Simulation summary

When GaN(0001̄) covered by HfRh is calculated with r2SCAN, the γ_int is 1.03 J/m2.
We ran r2SCAN on V4MoIr5 (P4/mmm) and found that its (ρλ)_max (worst transport axis) is 12.6 ×10⁻¹⁶ Ω m² and its spin polarization of the current is 6 %.
We ran HSE03 on Zn₃Pd₂ (P3̄m1, No. 164) and found that its minimum optical phonon frequency ω_min at the Γ point (imaginary modes negative) is 96.17 cm^-1.
When Sn₂PdSr (R3̄m, No. 166) is calculated with r2SCAN, the hyperbolic bandwidth is 0.00 eV and the mean imaginary part of the interband dielectric function from 800 to 2500 nm is 12.
We ran r2SCAN+rVV10 on Nb₃CoTe₈ (P6̄m2, No. 187) and found that its volume is 26.4 Å³ per atom.
We ran LDA on Mg₄SeSTe₂ (P1, No. 1) (remark: doubtful: it includes the strain energy of another functional's geometry) and found that its energy difference ΔE with respect to the I4̄ ordered configuration is 13.69 meV per atom.
When spinel GeFe₂O₄ is calculated with LDA, the density of states within about 0.4 eV of the Fermi energy is 0.460 states/eV per atom, the spin polarisation in the vicinity of the Fermi level is -98.94 % and the largest single-site spin moment (m_max) is 3.666 Bohr magnetons. Measurements on it find an ordered moment of 3 μB (for Fe, give or take 0.1, in a non-coplanar order with six propagation vectors, by neutron diffraction, on a single crystal).
When KZnCO₃F (P6̄c2, No. 188) is calculated with r2SCAN, the static dielectric constant κ is 6.5.
We ran PBEsol on GaAgBe₂Se₄ (I4̄2m, No. 121) and found that its electron band mass is 0.17 m_0.
When In₃Ni₈Ag (R3m, No. 160) (P = 10 GPa) is calculated with r2SCAN, the a-axis length is 4.750 angstrom, the cell length c is 23.25 angstrom, the D_calc is 10.11 g/cc, the mean nearest-neighbour distance is 2.492 angstrom, the d_min(Ag–first shell) is 2.761 angstrom and the d_max from Ag to its first coordination shell is 2.869 angstrom.
When InZn₄Ag₃Ca₂ (P4̄m2, No. 115) is calculated with r2SCAN, the 450 nm reflectance is 70 %, the 550 nm reflectance is 81 %, the 633 nm reflectance is 84 % and the 650 nm reflectance is 84 %.
We ran r2SCAN+rVV10 on C₁₆H₁₂CdN₁₀S₂ (P1̄, No. 2) and found that its occupation n_1s per H atom is 0.7, its occupied H 1s band center relative to the valence band maximum is -6.51 eV, its occupation n_3p per S atom is 4.4 and its occupied S 3p band center relative to the valence band maximum is -1.74 eV.
We ran r2SCAN on MgPt2Cu (P4/mmm) and found that its Cu NQCC (absolute value) is 9.05 MHz and its Cu NQR frequency ν_NQR (highest line) is 4.52 MHz.
We ran r2SCAN+U on MgCo₅P₈O₂₈ (P1̄, No. 2) and found that its mean Bader effective charge Q_B of Mg is 1.80 e, its mean Bader effective charge Q_B of Co is 1.74 e, its mean Bader effective charge Q_B of P is 3.89 e and its mean Bader effective charge Q_B of O is -1.49 e.
When CrGd₄OS₆ (Cc, No. 9) is calculated with r2SCAN, the ΔE_f is -2.30 eV atom⁻¹.
When YbLi₂GeO₂S₂ (C2, No. 5) is calculated with HSE06, the calculated E_g (direct) is 2.36 eV, the calculated band gap with SOC is 1.72 eV and the calculated smallest direct gap including spin–orbit coupling (SOC) is 1.76 eV.
We ran HSE06 on MnYbNaO₃ (Cmcm, No. 63) and found that its magnitude of the largest Mn magnetic moment within atomic spheres is 3.74 Bohr magnetons and its magnitude of the largest Yb magnetic moment within atomic spheres is 0.97 Bohr magnetons.
We ran r2SCAN on the (131) face of tri-α-PbO2-type Ta₂ZnO₆ (outermost layer 2 O, subsurface O and 2 O) and found that its calculated E_g(surface) is 3.17 eV.
We ran r2SCAN on LiSr₃Be₃B₃O₉F₄ (R3m, No. 160) and found that its modulus of elasticity in shear is 33.7 GPa, its elastic modulus (E) is 87.6 GPa, its Poisson's ratio σ is 0.30, its D_calc is 3.48 g/cc, its hydrostatic bulk modulus is 70.9 GPa and its universal elastic anisotropy (A_U) is 0.73.
We ran PBEsol+SOC on Hg₇Rb₂ (P3̄m1, No. 164) and found that its ω_p is 4.0 eV, its rms Fermi velocity √⟨v_F²⟩ is 0.73 ×10⁶ m/s, its electronic density of states N(E_F) for both spin directions is 0.33 per eV per atom, its λ is 0.73, its λ_tr is 0.75 and its λ_tr-weighted median phonon energy is 3.6 meV.
We ran r2SCAN on Sc2Zn4Al3 (Cmce) and found that its ε_2 at 3 eV excluding the intraband (Drude) term is 15 and its ε_2 at 5 eV excluding the intraband (Drude) term is 8.9.
When Cu₃SbS₄ (P4̄3m, No. 215) is calculated with r2SCAN, the calculated band gap with SOC is 0.00 eV. Experimentally, Cu3SbS4 (famatinite, I-42m) has a band gap of 0.74 eV (298 K).
When Cu2HgSiTe2S2 (C2) is calculated with r2SCAN, the effective electron mass at 15° to the a direction is 0.18 m_0 and the electron effective mass perpendicular to that direction is 0.12 m_0.
When the (011) surface of Pr3Ag4Sn4 (Immm) (ending in PrAg over Sn) is calculated with r2SCAN, the vacuum work function is 3.78 eV.
We ran HSE06 on p-type conduction in NdKTe₂ (R3̄m, No. 166) and found that its Seebeck coefficient at 300 K and a carrier concentration of 1e+18 cm⁻³ is 494 uV/K, its Seebeck coefficient at 300 K and a carrier concentration of 1e+19 cm⁻³ is 299 uV/K, its Seebeck coefficient at 300 K and a carrier concentration of 1e+20 cm⁻³ is 128 uV/K and its Seebeck coefficient at 300 K and a carrier concentration of 1e+21 cm⁻³ is 29 uV/K.
When banalsite (Al₄BaNa₂Si₄O₁₆) (Iba2, No. 45) is calculated with r2SCAN, the Al a-axis RMS displacement at 298 K is 0.076 angstrom, the Al rms displacement from equilibrium along b, ⟨u_b²⟩^(1/2), at 298 K is 0.071 angstrom, the rms vibrational amplitude of aluminum in the c direction at 298 K is 0.074 angstrom, the Si a-axis RMS displacement at 298 K is 0.075 angstrom, the Si rms displacement from equilibrium along b, ⟨u_b²⟩^(1/2), at 298 K is 0.069 angstrom and the rms vibrational amplitude of silicon in the c direction at 298 K is 0.071 angstrom.
We ran r2SCAN on the (001) surface of CaRuO3 (Pnma) (ending in 2 O over O) and found that its vertical relaxation of surface oxygen (negative towards the centre of the slab) is -0.16 angstrom.
When Ta₂Mn₂Mg₂O₉ (P3̄c1, No. 165) is calculated with HSE06, the magnitude of the largest Mn magnetic moment within atomic spheres is 4.21 Bohr magnetons.
We ran r2SCAN on Ag₂PtIrLa₄ (P2/m, No. 10) and found that its 450 nm reflectance is 37 %, its 550 nm reflectance is 51 %, its 633 nm reflectance is 68 % and its 650 nm reflectance is 69 %.
We ran r2SCAN with HSE06 band edges on F on O's site in ZnTi(BO3)2 (P21/c) (site 4e at 0.06 0.67 0.9) (remark: further charges may be stable) and found that its (+/0) CTL below the CBM is 1.03 eV.
We ran r2SCAN on FeCr₃Hf₂ (C2/m, No. 12) and found that its D_calc is 10.4 g/cc.
When Ca2Rh2AsP (Pmc21) is calculated with r2SCAN, the occupation n_3p per P atom is 3.8 and the band center ε_3p − E_F of occupied P states is -3.97 eV.